Computed values

When the (101) surface plane of Ca₅Pd₂Au (I4/mcm) (top layer Ca, then Pd) is calculated with r2SCAN, the vacuum work function is 2.76 eV. When a (001) film of Ta3GeSi5 (about 13 Å thick ({0001} on the underlying hexagonal axes)) is calculated with WC, the vacuum work function is 4.17 eV. When the (100) surface plane of ScRhAu₂ (P4/mmm) (top layer RhAu, then ScAu) is calculated with r2SCAN, the vacuum work function is 4.85 eV. In the lab, NiAl (CsCl structure (B2), Pm-3m) shows a work function of 4.81 eV ((110) face, photoemission low-energy cutoff). We ran r2SCAN on the (221) surface plane of CsCl-type nickel monoaluminide (non-spin-polarized) and found that its vacuum work function is 4.61 eV. We ran r2SCAN on the (101̄0) surface plane of Sc₃PtAl₃Ge₂ (P6̄2m) (top layer Sc, then Ge) and found that its vacuum work function is 3.37 eV. When the (010) surface plane of TiMoTaC₃ (C2/m) (t_film = 13.9 Å) is calculated with r2SCAN, the vacuum work function is 4.07 eV. When the (0001) surface plane of NbMnSi (P6̄2m) (top layer Nb₃Si, then Mn₃Si₂) is calculated with r2SCAN, the vacuum work function is 4.05 eV. When the (011̄8) surface plane of Sc₄SiBiTe₂ (R3̄m) is calculated with r2SCAN, the vacuum work function is 3.68 eV. When the (010) surface plane of YPdGe (Imm2) (top layer a half-occupied layer of Y, then PdGe) is calculated with r2SCAN, the vacuum work function is 2.52 eV. When the (001) surface plane of CaLaSn (I4/mmm) (top layer La, then Sn) is calculated with r2SCAN, the vacuum work function is 2.83 eV. We ran r2SCAN on the (0001) surface plane of AuNbS₂ (P6̄m2) (top layer S, then Nb) and found that its vacuum work function is 5.92 eV. When the (101̄1) surface plane of Ti₂Ru₃As₂ (R3m) (top layer Ti, then Ru, As, Ru, Ti and Ru) is calculated with r2SCAN, the vacuum work function is 3.27 eV. We ran r2SCAN on the (001) surface plane of V₈WGe (P2/m) and found that its vacuum work function is 4.23 eV. When the (001) surface of CoPdP (P4/nmm) (ending in Pd over P) is calculated with r2SCAN, the vacuum work function is 4.03 eV. We ran r2SCAN on the (213̄0) surface plane of Y₅Zr₃Ni₁₆As₁₂ (P6̄2m) (top layer YAs, then YNi) and found that its vacuum work function is 3.58 eV. When the (001) surface of β-LiSn (I41/amd) (10.7 Å film) is calculated with optPBE-vdW, the vacuum work function is 3.96 eV. When the (010) surface plane of C₂₆H₂₆O₂N₁₀S₁₄ (P1̄) is calculated with r2SCAN+rVV10, the vacuum work function is 3.96 eV. When the (101) surface plane of BaRhGe₃ (I4mm) (top layer Ge, then Ge and Rh) is calculated with r2SCAN, the vacuum work function is 4.69 eV. We ran r2SCAN on the (010) surface plane of Ta₂Nb (Fmmm) and found that its vacuum work function is 4.74 eV. We ran r2SCAN on the (112̄0) surface plane of AlGe₂Si₂As (P3m1) and found that its vacuum work function is 4.83 eV. We ran r2SCAN on the (112̄1) surface plane of Sc₃AgAl₃Si₂ (P6̄2m) (top layer AgAl, then Sc) and found that its vacuum work function is 4.33 eV. When the (101) surface plane of Cu₂MnAlSe₄ (I4̄) (top layer Se, then Mn, Se and Al) is calculated with r2SCAN, the vacuum work function is 5.80 eV. When the (001) surface of Ni2Al5 (C2/c) (6.6 Å film) is calculated with HSE06, the vacuum work function is 4.42 eV. We ran r2SCAN on the (103) surface plane of Zr₂CdAl (P4/mmm) and found that its vacuum work function is 3.92 eV. We ran r2SCAN+rVV10 on the (001) surface plane of ZrNbGa (I4/mmm) and found that its vacuum work function is 3.33 eV. We ran PBEsol on the (110) surface of Zr4NO (I41md) (8.0 Å film) and found that its vacuum work function is 3.51 eV. When the (101̄4) surface plane of TiMoC₂ (R3̄m) is calculated with r2SCAN, the vacuum work function is 3.88 eV. We ran r2SCAN on the (011̄2) surface plane of VCo₂Ni (R3̄m) (top layer 2 Co, then VNi) and found that its vacuum work function is 4.81 eV. We ran r2SCAN on the (110) surface plane of Ba₂NiAs₂ (Cmcm) (non-spin-polarized) and found that its vacuum work function is 1.71 eV. When the (110) surface plane of VMnAs (P4/nmm) (top layer a half-occupied layer of V, then MnAs) is calculated with r2SCAN, the vacuum work function is 3.97 eV. We ran r2SCAN on the (011̄8) surface plane of Mn₃Co₄Ge (R3̄m) and found that its vacuum work function is 4.46 eV. We ran r2SCAN on the (112̄0) surface plane of LaNi₂Ru₃ (P6/mmm) and found that its vacuum work function is 3.81 eV.